[DFT-r2SCAN] layered LiRhO₂ (remark: without LO-TO splitting): highest zone-center phonon = 523 cm⁻¹
[DFT-HSE06] monoclinic Mg₄ZnCdSe₆ (space group C2/m, no. 12) (remark: without LO-TO splitting): highest zone-center phonon = 322 cm⁻¹
[r2SCAN+U] monoclinic AgFeO₂ (silver iron oxide) (space group C2/c, no. 15) (remark: without LO-TO splitting): highest zone-center phonon = 595 cm⁻¹; vs measured: AgFeO2 (3R delafossite, R-3m): highest zone-centre phonon = 645 cm⁻¹ (single crystal, 300 K, Raman spectroscopy)
[DFT-PBEsol] hexagonal Hf₄InPtN₂ (space group P-6m2, no. 187) (remark: without LO-TO splitting): highest zone-center phonon = 521 cm⁻¹
[r2SCAN+U] triclinic GdVO₃ (space group P-1, no. 2) (remark: without LO-TO splitting): highest zone-center phonon = 635 cm⁻¹
[DFT-HSE06] SrCaAuSb (space group F-43m), +0.75% uniaxial strain along [100] (remark: without LO-TO splitting): highest zone-center phonon = 150 cm⁻¹
[DFT-PBEsol] orthorhombic Ba₄AlGa₃O₁₀ (space group Fmm2, no. 42) (remark: without LO-TO splitting): highest zone-center phonon = 699 cm⁻¹
[DFT-PBEsol] trigonal MgHg₅Se₄Te₂ (space group P3m1, no. 156), -2% (0001) biaxial strain (remark: without LO-TO splitting): highest zone-center phonon = 263 cm⁻¹
[DFT (LDA)] cubic Pd₂P (space group Fm-3m, no. 225) (remark: without LO-TO splitting): highest zone-center phonon = 281 cm⁻¹
[PET-OMat-S (machine-learned potential)] Zr2Ir3Cd2 (space group R-3m), -1.2% uniaxial strain along [1-100] (remark: without LO-TO splitting): highest zone-center phonon = 198 cm⁻¹
[PET-OMat-S (machine-learned potential)] tetragonal In₄Ga₃AlAs₈ (space group P-4m2, no. 115) (remark: without LO-TO splitting): highest zone-center phonon = 343 cm⁻¹
[DFT-r2SCAN] triclinic Li₂CaMgBr₄Cl₂ (space group P1, no. 1), under uniaxial strain of +2% in the [010] direction (remark: without LO-TO splitting): highest zone-center phonon = 289 cm⁻¹
[PET-OMat-S (machine-learned potential)] hexagonal Nb₄SnC₂S (space group P-6m2, no. 187) (remark: without LO-TO splitting): highest zone-center phonon = 623 cm⁻¹
[PET-OMat-S (machine-learned potential)] tetragonal Cr₃Pt₁₂Al (space group P4/mmm, no. 123) (remark: without LO-TO splitting): highest zone-center phonon = 229 cm⁻¹
[r2SCAN+rVV10] MoSeTe (space group P-3m1) (remark: without LO-TO splitting): highest zone-center phonon = 295 cm⁻¹
[SevenNet-l3i5 (machine-learned potential)] L12 TiPd₃ (space group Pm-3m, no. 221), +2% (001) biaxial strain (remark: without LO-TO splitting): highest zone-center phonon = 211 cm⁻¹
[r2SCAN+rVV10] Bi3O2Se3 (space group I4/mmm) (remark: has imaginary modes; without LO-TO splitting): highest zone-center phonon = 481 cm⁻¹
[r2SCAN+D3(BJ)] trigonal WMoS₃Se (space group P3m1, no. 156) (remark: without LO-TO splitting): highest zone-center phonon = 468 cm⁻¹
[DFT-r2SCAN] V3Te (space group Pm-3n) (remark: without LO-TO splitting): highest zone-center phonon = 281 cm⁻¹
[r2SCAN+rVV10] orthorhombic Yb(OH)₂Cl (space group Pnma, no. 62) (remark: without LO-TO splitting): highest zone-center phonon = 3700 cm⁻¹
[DFT-PBEsol] hexagonal FrGaTe₂ (space group P6₃/mmc, no. 194) (remark: without LO-TO splitting): highest zone-center phonon = 179 cm⁻¹
[PET-OMat-S (machine-learned potential)] tetragonal Ir₂Ni₃ (space group I4/mmm, no. 139) (remark: without LO-TO splitting): highest zone-center phonon = 257 cm⁻¹
[PET-OMAD-S (machine-learned potential)] tetragonal MgHgSn₂P₄ (space group I-4, no. 82) (remark: without LO-TO splitting): highest zone-center phonon = 366 cm⁻¹
[DFT-r2SCAN] tetragonal La₃Ta₂N₅Se₂ (space group I4/mmm, no. 139) (remark: has imaginary modes; without LO-TO splitting): highest zone-center phonon = 929 cm⁻¹
[PET-MAD-S 1.6 (machine-learned potential)] chalcopyrite cadmium silicon diarsenide, +1% (100) biaxial strain (remark: without LO-TO splitting): highest zone-center phonon = 377 cm⁻¹
[DFT-HSE06] LiRh2Ga (space group Fm-3m), on the lattice of LiRh2Al (remark: without LO-TO splitting): highest zone-center phonon = 457 cm⁻¹
[DFT-r2SCAN] Ca3Cu2Ga (space group P4/mmm) (remark: without LO-TO splitting): highest zone-center phonon = 188 cm⁻¹
[DFT-PBEsol] tetragonal Pt₆InSi (space group P4/mmm, no. 123) (remark: without LO-TO splitting): highest zone-center phonon = 210 cm⁻¹
[DFT-HSE06] L21 MnPd₂In, at 10 GPa (remark: without LO-TO splitting): highest zone-center phonon = 210 cm⁻¹
[DFT-r2SCAN] orthorhombic AgAuSn₈ (space group C222, no. 21), +1% (100) biaxial strain (remark: without LO-TO splitting): highest zone-center phonon = 131 cm⁻¹
[SevenNet-0+D3(BJ) (machine-learned potential)] rhombohedral CdSnCl₆ (space group R-3, no. 148) (remark: without LO-TO splitting): highest zone-center phonon = 316 cm⁻¹
[PET-OMat-S (machine-learned potential)] cubic Ag₆InSn (space group Fm-3m, no. 225) (remark: without LO-TO splitting): highest zone-center phonon = 145 cm⁻¹